Simulation summary

K₆CoSe₄ [P6₃mc, #186] was studied in r2SCAN+rVV10, where its mean Bader atomic volume of potassium equals 22.7 Å³, its mean Bader atomic volume of cobalt equals 14.7 Å³ and its mean Bader atomic volume of selenium equals 45.2 Å³.
MgTi(BO₃)₂ [R3̄, #148] was studied in r2SCAN+U, where its D_calc equals 3.46 g/cm³.
In the lab, Cr (bcc, Im-3m) shows a mean surface energy of 2.32 J/m² (value for 0 K). Within r2SCAN, A15 Cr(110) surface (terminated by a half-occupied layer of Cr over Cr) is found to have an average surface energy of 3.88 J/m^2 and a mean surface stress (fxx + fyy)/2 (tension positive) of 2.1 N/m.
Within r2SCAN+rVV10, NiFeTe₂ [P4̄m2, #115] is found to have a calculated single-layer band gap of 0.00 eV.
Cs2Hg2Se3 [C2/m] was studied in PBEsol, where its formation energy equals -0.7 eV per atom.
Within HSE06 + spin-orbit coupling, holes in Sr₂Zr₃O₈ [C2/m, #12] is found to have a peak τ-scaled power factor σS²/τ at 300 K of 13 ×10¹⁰ W/(m K² s), a peak τ-scaled power factor σS²/τ at 600 K of 21 ×10¹⁰ W/(m K² s) and a peak τ-scaled power factor σS²/τ at 900 K of 23 ×10¹⁰ W/(m K² s).
Within HSE06, Cu₂BiAlSe₄ [I4̄2m, #121] is found to have a strong-absorption onset (α = 10 μm⁻¹) of 2.090 eV, a reflectance (589 nm) of 32.07 %, a refractive index at a wavelength of 589 nm of 3.535, a k at 589 nm of 0.501, a refractive index at a wavelength of 193 nm of 2.086 and a k at 193 nm of 1.916.
Experiment gives Cu2O (Pn-3m) a volume of 12.97 Å³/atom (diffraction). Within r2SCAN, Cu2O [Pn-3m] is found to have a mean atomic volume of 13 Å3/atom.
Within MACE-MPA-0 (machine-learned potential), Zr2TaSiC4 [P3m1] (-1.5% biaxial strain in the (11-20) plane) is found to have a lowest zone-center optical phonon frequency (negative if imaginary) of 58.17 cm^-1.
Within r2SCAN+rVV10 and r2SCAN, Cu₃NbTe₃S [R3m, #160] is found to have a frequency of the most intense Raman mode of 212 cm^-1, a percentage of the total Raman spectral area in the strongest line of 41, a Raman efficiency dS/dΩ of the most intense line of 7300 ×10⁻⁹ per cm per sr, a total Raman scattering efficiency of 18000 ×10⁻⁹ per cm per sr and an average electronic dielectric constant of 8.71.
Within LDA, a (001) surface slab of Pd₄Au₃ (~10 Å thick ({110} of the parent cubic lattice), outermost Pd replaced by Pt) is found to have a WF of 5.6 eV.
Sr₁₀Ge₆F [I4̄2m, #121] was studied in r2SCAN, where its magnetic moment per atom equals 0.0 Bohr magnetons per atom.
In experiments on Sb2Te3 (R-3m), the Grüneisen parameter is 2.3 (270 K). Within r2SCAN+rVV10, rhombohedral Sb₂Te₃ [R3̄m, #166] is found to have an average linear thermal expansivity at T = 300 K of 15.2 ppm/°C, an average linear thermal expansion coefficient between 300 and 1000 K of 15.3 ppm/°C, an αL (full QHA, 300 K) of 17.7 ppm/°C, a thermal expansivity due to electrons of -0.1 ppm/°C, a Gruneisen constant at 300 K of 1.04 and a (∂P/∂T)_V at 300 K of 1.3 MPa/K.
TaVW₆S₁₂Se₄ [Imm2, #44] was studied in r2SCAN+D3(BJ), where its magnetic moment per atom equals 0.1 Bohr magnetons per atom.
Within HSE06, MgHg₂Cd₂Se₅(001) surface [I4̄m2, #119] (terminated by a half-occupied layer of Hg over Se and Cd, from the bulk band edges) is found to have an E_vac − E_CBM of 4.8 eV.
LaSn5 [Immm] was studied in r2SCAN, where its incompressibility equals 56 GPa.
Ir2B [Fdd2] was studied in r2SCAN, where its reflectance (λ = 450 nm) equals 51 %, its reflectance (λ = 550 nm) equals 55 %, its reflectance (λ = 633 nm) equals 56 % and its reflectance (λ = 650 nm) equals 57 %.
LuWO₄ [P1̄, #2] was studied in r2SCAN+U, where its magnetic moment per atom equals 0.0 Bohr magnetons per atom.
Within r2SCAN+rVV10, ScTaO₃(SO₄) [P1, #1] is found to have a D_calc of 5.10 g/cm³ and a crystal binding energy relative to isolated atoms of 6.23 eV per atom.
Within r2SCAN, MgMoO₄ [Cmcm, #63] is found to have a vibrational frequency with the highest IR intensity of 773 cm^-1, an intensity of the strongest IR band of 925 km/mol, a total IR intensity of 3822 km/mol and a highest polar longitudinal optical phonon frequency of 1010 cm^-1.
Within rVV10, the neutral S_W defect (next to 6 Se) in WMoSSe₂Te [P3m1, #156] (48-atom cell, chemical potentials of the pure elements) is found to have a ΔEf of 4.6 eV.
Within WC, RuH₃ [Pm3̄m, #221] is found to have a density of states within about 0.2 eV of the Fermi energy of 0.345 states/eV per atom, a mean Fermi speed of 5.841 10⁵ m/s, a polycrystalline shear modulus in the Voigt-Reuss-Hill approximation of 110.8 GPa, a Young's modulus (Voigt–Reuss–Hill average) of 288.4 GPa, a second-order elastic constant C11 of 514.2 GPa and a second-order elastic constant C12 of 106.8 GPa.
La2Rh4CuSn3 [P-4m2] was studied in r2SCAN, where its imaginary dielectric function ε2 (interband only) at 0.5 eV equals 74, its imaginary dielectric function ε2 (interband only) at 0.75 eV equals 44, its imaginary dielectric function ε2 (interband only) at 1 eV equals 36, its imaginary dielectric function ε2 (interband only) at 1.25 eV equals 26, its imaginary dielectric function ε2 (interband only) at 1.5 eV equals 20 and its imaginary dielectric function ε2 (interband only) at 2 eV equals 17.
C₁₁H₁₇NO [C2, #5] was studied in r2SCAN+rVV10, where its shear elastic modulus equals 4.9 GPa, its elastic modulus equals 12.6 GPa, its Poisson ratio equals 0.29, its D_calc equals 1.21 g/cm³, its incompressibility K equals 9.9 GPa and its universal elastic anisotropy index equals 0.43.